r²SCAN+rVV10 run on Pm-3m Pd3Sn(111) on I4/mcm Ba3SiO5(110) (remark: this method failed a lab check: work of separation) finished: work of separation = 1.09 J/m^2
r²SCAN+rVV10 run on Sr6AsP2Cl3 in C2/m finished: mean atomic volume = 29.9 A^3/atom
r2SCAN run on Ag6Zn6Bi in Immm, No. 71 finished: absorptive part of the interband relative permittivity at 3 eV = 14, absorptive part of the interband relative permittivity at 5 eV = 3.3
r²SCAN+U run on Na2InNpCl6 in R3, No. 146 finished: calculated Eg = 2.82 eV
r2SCAN run on MgZn3S4 in I-42m, No. 121 finished: energy above hull (E_hull) = 17 meV per atom, cohesive energy of the solid = 3.38 eV atom⁻¹, crystallographic density Dx = 3.56 g cm⁻³
r2SCAN run on Mg2Ag3Al in Cmmm, No. 65 finished: bulk elastic modulus = 81 GPa
r2SCAN run on KH2PO2 in C2/c, (001) surface, ending in H over O finished: shift of the outer H atoms toward the vacuum, relative to the slab midplane = 0.15 Å
rMS-RPBEl run on Rh3Ag2Sb in P-3m1, No. 164, +1.2% biaxial strain in the (0001) plane finished: calculated Eg = 0.00 eV
r2SCAN run on Nb3W2Mo in Imma, No. 74 finished: free-carrier plasma frequency = 7.59 eV, r.m.s. Fermi speed = 8.32 ×10⁵ m/s, figure of merit ρ0λ = 7.41 ×10⁻¹⁶ Ω m², ħω_p,min = 6.98 eV, largest principal plasma frequency = 8.08 eV, electrical resistivity times electron mean free path (ρ·λ) for transport along the best axis = 6.58 ×10⁻¹⁶ Ω m²
r²SCAN+rVV10 run on Im-3m Mo (110) deposited on Fm-3m TiC (100), lattice match 2 finished: work of separation = 4.26 J/m^2, closest atomic contact across the interface = 2.14 Å, ΔΦ (film relative to the substrate) = 0.0393 eV
PET-OMat-S (machine-learned potential) run on Pd2Cd in C2/m, No. 12 finished: bulk elastic modulus = 124 GPa
r2SCAN run on Ni4AuIn in F-43m, No. 216 finished: Ni 3d electron count per atom (filled states) = 8.9, nickel 3d band centre (filled states only, Fermi level at zero) = -1.77 eV, Au 5d electron count per atom (filled states) = 9.6, gold 5d band centre (filled states only, Fermi level at zero) = -5.05 eV, In 5s electron count per atom (filled states) = 1.2, indium 5s band centre (filled states only, Fermi level at zero) = -7.13 eV
r²SCANh run on monoclinic zinc tungstate (remark: without LO-TO splitting) finished: highest optical phonon frequency at Γ = 922 cm^-1; vs experiment: highest zone-centre phonon 906.9 cm⁻¹ (wolframite, highest Raman-active mode (Ag); infrared modes not listed, Raman spectroscopy)
PBEsol run on YRhH6 in R-3m, No. 166, -1% uniaxial strain along [0001] finished: calculated Eg = 0.91 eV
r2SCAN run on CdZnGe2P4 in I-4, (102) surface finished: surface energy = 0.82 J/m^2
MACE-MPA-0 (machine-learned potential) run on LaZrNi2Ge2 in P-3m1, No. 164 finished: lowest ω_opt(Γ) (< 0 if imaginary) = 79.36 cm^-1
r²SCAN+rVV10 with HSE06 band edges run on molybdenum(VI) oxide-II in P2_1/m, No. 11, Cu interstitial defect (remark: further charges may be stable) finished: number of unpaired electrons in the +3 charge state = 0.00, number of unpaired electrons in the +2 charge state = 1, number of unpaired electrons in the +1 charge state = 0.00, number of unpaired electrons in the 0 charge state = 1
HISS run on Cr4Al in C2/m, No. 12 finished: density of electronic states g(E) within roughly 0.4 eV on either side of the Fermi level = 0.370 states/eV per atom
r2SCAN run on Al3B28 in P1, No. 1 finished: Al 3p PDOS at EF (states/eV/Al atom) = 0.052, B 2p PDOS at EF (states/eV/B atom) = 0.018
rVV10 run on SnPtSe4 in P-3m1, No. 164, Se-site I (site 4 of 4), 1 in 24 finished: density of electronic states g(E) within roughly 0.4 eV on either side of the Fermi level = 0.287 states/eV per atom
r²SCAN + SOC run on C4H10CaN2O5 in P-1, No. 2 finished: VB spin splitting = 0.00 meV, valence-band spin-splitting constant = 0.00 eV Å, conduction-band spin splitting Δc = 0.00 meV, coefficient α of the linear-in-k spin splitting in the conduction band = 0.00 eV Å
HSE06 run on Ba2(BO3)Br in P-3m1, No. 164, Ba vacancy defect, site 2d at 1/3 2/3 0.07 (remark: further charges may be stable) finished: (1-/2-) charge transition level above the VBM = 0.87 eV, (1-/2-) charge transition level below the CBM = 4.02 eV
r2SCAN run on Mg6HgCd2 in P-62m, No. 189 finished: Hg 5d electron count per atom (filled states) = 9.9, mercury 5d band centre (filled states only, Fermi level at zero) = -8.22 eV, Cd 4d electron count per atom (filled states) = 10, cadmium 4d band centre (filled states only, Fermi level at zero) = -9.37 eV
HSE06 run on nickel(II) sulfide (NiS) in R-3m, No. 166 finished: calculated Eg = 0.00 eV; vs experiment: NiS (hexagonal NiAs-type, low-temperature phase, P63/mmc): band gap 0.15 eV (single crystal, optical reflectivity)
r2SCAN run on Sr2ScIr4Sn3 in P-4m2, No. 115 finished: N(EF) = 0.42 per eV per atom
r²SCAN+rVV10 shifted to the HSE06 gap run on Ca6ZrSe8 in Fm-3m, No. 225 finished: long-wavelength index of refraction = 2.36, high-frequency dielectric constant = 5.55, refractive index n (λ = 589 nm) = 2.54, direct absorption onset at α = 1 μm⁻¹ = 2.58 eV, calculated absorption onset energy minus bandgap = 0.08 eV, direct absorption onset at α = 10 μm⁻¹ = 3.11 eV
r²SCAN+rVV10 run on Hf2Si3Bi2 in Pm, No. 6 finished: mean atomic volume = 21.4 A^3/atom
r²SCAN + SOC run on CoNi5 in Amm2, No. 38 finished: spin-only saturation magnetization μ₀M_s = 0.99 T
r2SCAN run on Pd20Te7 in R-3 finished: mean atomic volume = 17.2 A^3/atom
r2SCAN run on AuInS2 in R-3m finished: mean atoms-in-molecules (AIM) basin volume for Au = 30.5 Å3, mean atoms-in-molecules (AIM) basin volume for In = 15.2 Å3, mean atoms-in-molecules (AIM) basin volume for S = 24.8 Å3
r2SCAN run on BiInTaO6 in P42nm finished: mean atomic volume = 13.2 A^3/atom
r²SCAN with HSE06 band edges run on thorium nitride fluoride (ThNF) in R-3m, No. 166, F vacancy defect, in the growth that favours it most finished: formation energy at the VBM for charge state +1 = -1.64 eV, formation energy at the VBM for charge state -1 = 3.26 eV